{"formula": "MnCd4S5", "sg": "R3m", "xc": "HSE06", "calculated minimum direct band gap [eV]": 2.32}
{"formula": "HoOF", "sg": "R-3m", "xc": "r²SCAN", "static dielectric constant κ": 12.2}
{"formula": "P2N6H10S", "sg": "P2_1/c", "xc": "r²SCAN+rVV10", "number of electrons in occupied 3p states per P atom": 1.5, "DOS-weighted average of E − E_VBM over occupied P 3p states [eV]": -6.40, "number of electrons in occupied 2p states per N atom": 4.4, "DOS-weighted average of E − E_VBM over occupied N 2p states [eV]": -4.63, "number of electrons in occupied 1s states per H atom": 0.5, "DOS-weighted average of E − E_VBM over occupied H 1s states [eV]": -7.19}
{"formula": "AgCu2Ba", "sg": "R-3m", "xc": "r²SCAN", "unscreened Drude plasma frequency ħω_p [eV]": 4.36, "smallest principal Drude plasma energy ħω_p [eV]": 2.73, "lowest plasmon frequency [eV]": 6.80, "LSPR quality factor −ε′/ε″ (λ = 633 nm)": 0.74, "fraction of incident sunlight absorbed by an opaque specimen [%]": 39, "light transmittance τ_v of a 10 nm layer [%]": 48}
{"formula": "VTi3La2O10(103) slab", "sg": "I-4m2", "case": "LaO termination above TiO2", "xc": "r²SCAN", "workfunction [eV]": 2.32}
{"formula": "YbSbI6", "sg": "C2", "xc": "r²SCAN+rVV10", "electric field gradient V_zz at Sb [×10²¹ V/m²]": -1.20, "(V_xx − V_yy)/V_zz at the Sb site": 0.36, "magnitude of the Sb quadrupole coupling constant [MHz]": 15.7, "highest Sb NQR frequency [MHz]": 4.60}
{"formula": "Zn2SrN2", "sg": "P-3m1", "experimental value": "band gap = 1.6 eV (powder)", "xc": "HSE06", "calculated minimum direct band gap [eV]": 1.66, "calculated SOC-corrected band gap [eV]": 1.66}
{"formula": "La2PtO2", "sg": "I4/mmm", "xc": "WC", "average electron effective mass [m_e]": 0.40}
{"formula": "Al13Au9Y4", "sg": "P-6m2", "xc": "r²SCAN", "orbital-resolved DOS at E_F for Y 4d (eV⁻¹ per Y atom)": 0.70, "orbital-resolved DOS at E_F for Au 5d (eV⁻¹ per Au atom)": 0.078, "orbital-resolved DOS at E_F for Al 3p (eV⁻¹ per Al atom)": 0.29}
{"formula": "monoclinic YLiO2", "case": "hole transport", "xc": "HSE06 + SOC", "Seebeck coefficient (1e+18 cm⁻³ doping, 600 K) [μV/K]": 807, "Seebeck coefficient (1e+19 cm⁻³ doping, 600 K) [μV/K]": 608, "Seebeck coefficient (1e+20 cm⁻³ doping, 600 K) [μV/K]": 410, "Seebeck coefficient (1e+21 cm⁻³ doping, 600 K) [μV/K]": 213}
{"formula": "AlAcO3", "sg": "Pm-3m", "xc": "PBEsol, with HSE06's band energies", "percentage of n-type resistivity due to acoustic-phonon scattering, rounded to the nearest 5% [%]": 10, "τ_m (electrons) [fs]": 23, "best-axis electron mobility from a full-matrix-element calculation [cm2/V·s]": 93, "absolute value of the Seebeck coefficient S at n = 10¹⁸ cm⁻³ (n-type, same model) [μV/K]": 390, "conduction-band density-of-states mass from the HSE06 band structure [m_e]": 0.68, "electron weighted mobility μ_w (mobility × DOS mass^(3/2)) [cm2/V·s]": 52}
{"formula": "Cs2RbGaOS2", "sg": "P21/c", "xc": "r²SCAN", "modulus of elasticity in shear [GPa]": 9, "Young's modulus of elasticity [GPa]": 24}
{"formula": "ZnY4Si3", "sg": "P4/mmm", "xc": "rSCAN", "calculated electronic band gap [eV]": 0.00}
{"formula": "Al3Tb2Si2(010) slab", "sg": "C2/m", "case": "Al3Tb2Si2 termination above Al3Tb2Si2", "xc": "r²SCAN", "outward displacement of the outermost Si atoms relative to the slab centre [Å]": 0.14, "outward displacement of the outermost Al atoms relative to the slab centre [Å]": -0.02, "outward displacement of the outermost Tb atoms relative to the slab centre [Å]": 0.03}
{"formula": "Li8ZrO6", "sg": "R-3", "xc": "r²SCAN shifted to the HSE06 gap", "ordinary refractive index at 589 nm": 1.77, "refractive index for 589 nm light polarised parallel to the c-axis": 1.80}
{"formula": "Pt4HfSe10", "sg": "P-3m1", "case": "neutral Pt self-interstitial, 45-atom cell", "xc": "r²SCAN", "near-Fermi-level density of states (DOS, window half-width ≈ 0.4 eV) [states/eV per atom]": 0.172}